{"compound": "Cs2KNaOI2", "space_group": "Immm", "method": "r²SCAN", "mean electronic relative permittivity": 2.977, "long-wavelength refractive index (mean over directions)": 1.725}
{"compound": "LaPd2Al", "space_group": "R-3m", "method": "HISS", "volume [Å³ per atom]": 20.9}
{"compound": "Ga4AlSb5", "space_group": "R3m", "system": "interstitial Sb, in the growth that favours it most", "method": "r²SCAN+rVV10 with HSE06 band edges", "formation energy with Fermi level at valence band top (charge +1) [eV]": 2.80, "formation energy with Fermi level at valence band top (charge 0) [eV]": 3.19, "formation energy with Fermi level at valence band top (charge -1) [eV]": 3.64}
{"compound": "Gd2Hf2O7", "space_group": "C2/m", "system": "at 300 K", "method": "r²SCAN", "lattice thermal conductivity [W/(m K)]": 5.7, "isotopically pure lattice thermal conductivity [W/(m K)]": 5.7, "lattice thermal conductivity in 100 nm grains [W/(m K)]": 3.8, "lattice thermal diffusivity [mm²/s]": 2.9, "isochoric heat capacity [MJ/(m³ K)]": 1.99, "heat capacity weighted anharmonic linewidth percent of frequency": 2.4, "experimental value": "Gd2Hf2O7 (Fd-3m): thermal conductivity = 1.8 W/(m K) (polycrystal, 295 K)"}
{"compound": "NbMnB4", "space_group": "Pbam", "method": "r²SCAN", "mean Bader charge (Nb) [e]": 1.60, "mean Bader charge (Mn) [e]": 0.68, "mean Bader charge (B) [e]": -0.57}
{"compound": "TiSi39C40", "space_group": "Cm", "method": "OFR2", "energy of formation [eV per atom]": -0.24}
{"compound": "Co3Ga4", "space_group": "R-3m", "method": "r²SCAN", "bulk modulus [GPa]": 143}
{"compound": "La3MgN", "space_group": "Pm-3m", "method": "r²SCAN+rVV10", "elastic constant (C11) [GPa]": 112, "elastic constant (C12) [GPa]": 33.2, "elastic constant (C44) [GPa]": 34.9}
{"compound": "Mg3Pt2Zn2", "space_group": "C2/m", "method": "r²SCAN", "mean Bader charge (Mg) [e]": 1.57, "mean Bader charge (Pt) [e]": -2.27, "mean Bader charge (Zn) [e]": -0.08}
{"compound": "Mn3TiO8", "space_group": "P63mc", "method": "r²SCAN+U", "mean Bader basin volume (Mn) [Å³]": 6.7, "mean Bader basin volume (Ti) [Å³]": 7.0, "mean Bader basin volume (O) [Å³]": 12.3}
{"compound": "beta-brass (CuZn)", "space_group": "Pm-3m", "system": "spin-orbit: if heavy", "method": "r²SCAN", "phonon-limited resistivity at 300 K along the best direction in r2SCAN, with any correction for spin-orbit coupling [μΩ cm]": 3.93, "ratio of the highest to the lowest resistivity by direction in r2SCAN, with any correction for spin-orbit coupling": 1.00, "phonon-limited resistivity at 77 K by Ziman's formula in r2SCAN, with any correction for spin-orbit coupling [μΩ cm]": 0.73, "rise of the phonon-limited resistivity with temperature at 300 K in r2SCAN, with any correction for spin-orbit coupling [% per K]": 0.352, "Drude lifetime of the electrons at 300 K in r2SCAN, with any correction for spin-orbit coupling [fs]": 12.8, "plasma energy in r2SCAN, with any correction for spin-orbit coupling [eV]": 9.87}
{"compound": "Y3HfRu4", "space_group": "P4/mmm", "method": "r²SCAN", "elastic constant (C11) [GPa]": 258, "elastic constant (C12) [GPa]": 81.0, "elastic constant (C13) [GPa]": 78.6, "elastic constant (C33) [GPa]": 245, "elastic constant (C44) [GPa]": 48.1, "elastic constant (C66) [GPa]": 47.5}
{"compound": "C6H18Cl4P2Si", "space_group": "P21/c", "method": "r²SCAN+rVV10", "field gradient Vzz (Si) [×10²¹ V/m²]": -4.44, "field gradient's asymmetry (Si)": 0.17, "field gradient Vzz (P) [×10²¹ V/m²]": -4.20, "field gradient's asymmetry (P)": 0.01}
{"compound": "Sc2S", "space_group": "P4/nmm", "method": "SG4", "density of states within about 0.2 eV of the Fermi level [states/eV per atom]": 0.847}
{"compound": "CsNbF6", "space_group": "R-3", "method": "r²SCAN", "highest phonon frequency [cm-1]": 681, "highest longitudinal phonon frequency at gamma [cm-1]": 681, "mean phonon frequency [cm-1]": 252, "Debye temperature of the mean phonon frequency [K]": 484, "widest phonon gap [cm-1]": 279, "zero point energy [meV/atom]": 46.9}
{"compound": "LiSr4CeZn4P7", "space_group": "R3m", "method": "r²SCAN", "energy of formation [eV per atom]": -1.03}
{"compound": "CaGa2S4", "space_group": "Fddd", "system": "S vacancy, site 32h at 0.0 0.25 0.67, in the growth that favours it most", "method": "r²SCAN with HSE06 band edges", "remark": "further charges may be stable", "formation energy with Fermi level at valence band top (charge +2) [eV]": -1.44, "formation energy with Fermi level at valence band top (charge +1) [eV]": 0.58, "formation energy with Fermi level at valence band top (charge 0) [eV]": 1.90, "formation energy with Fermi level at valence band top (charge -1) [eV]": 4.93, "formation energy with Fermi level at valence band top (charge -2) [eV]": 8.17}
{"compound": "NbPt3", "space_group": "Pm-3m", "method": "r²SCAN", "density of states within about 0.4 eV of the Fermi level [states/eV per atom]": 1.104, "highest zone-centre vibration of the computed cell [cm⁻¹]": 165.4}
{"compound": "BaMgZn2Ga2", "space_group": "P-3m1", "method": "r²SCAN", "interband ε2 (0.5 eV)": 42, "interband ε2 (0.75 eV)": 20, "interband ε2 (1 eV)": 16, "interband ε2 (1.25 eV)": 17, "interband ε2 (1.5 eV)": 19, "interband ε2 (2 eV)": 30}
{"compound": "P63/mmc Ti(0001)/F-43m AlP(111)A contact", "method": "r²SCAN+rVV10 with HSE06 band edges", "remark": "this method failed a lab check: a barrier's change between two metals on one substrate", "electron barrier [eV]": 0.528, "hole barrier [eV]": 1.74}
{"compound": "Pt9Cu2In", "space_group": "P4/mmm", "method": "r²SCAN", "resistivity times mean free path along worst axis [×10⁻¹⁶ Ω m²]": 12.3}
{"compound": "SrGa2S2Se2", "space_group": "Cccm", "method": "PET-MAD-S 1.6+D3(BJ) (machine-learned potential)", "bulk modulus [GPa]": 39}
{"compound": "BaCN2", "space_group": "C2/m", "method": "PBEsol", "computed band gap [eV]": 2.93}
{"compound": "P-4m2 HgCdTe2(100) [zincblende (110)]/I-42d CuGaS2(110) heterojunction, fit 2", "method": "r²SCAN+rVV10 with HSE06 band edges", "valence offset (film less substrate) [eV]": 0.493, "conduction offset (film less substrate) [eV]": -1.26}
{"compound": "C22H40N14S4", "space_group": "P-1", "method": "r²SCAN+rVV10", "mean electron mass [electron masses]": 15.00}
{"compound": "Zr3IrAu2Zn3", "space_group": "P-62m", "method": "r²SCAN", "resistivity at 300 K [μΩ cm]": 52.2}
{"compound": "Ag2TiV2Se6", "space_group": "C2/m", "method": "r²SCAN with spin–orbit coupling", "orbital moments (spins along b, Ti) [μB]": -0.002, "orbital moments (spins along b, V) [μB]": -0.033}
{"compound": "Nb8Al", "space_group": "Fmmm", "method": "r²SCAN", "mean Bader basin volume (Nb) [Å³]": 18.1, "mean Bader basin volume (Al) [Å³]": 15.4}
{"compound": "Y8As3S4", "space_group": "C2/m", "method": "r²SCAN", "mean interband ε2 from 800 to 2500 nm": 25}
{"compound": "P-3m1 Sc2C(0001)/P21/m ZrTe3(001) interface", "method": "r²SCAN+rVV10", "work of separation [J/m²]": 2.34, "shortest distance across [Å]": 2.84, "contact potential [eV]": -0.725}
{"compound": "Sc2Te3", "space_group": "Fddd", "method": "vdW-DF2", "computed smallest direct gap [eV]": 0.320}
{"compound": "R3m GeTe(11-20)/P-4m2 AlInAs2(001) [zincblende (100)] interface", "method": "r²SCAN+rVV10", "work of separation [J/m²]": 0.94, "shortest distance across [Å]": 2.46, "interface dipole [eV]": 0.32}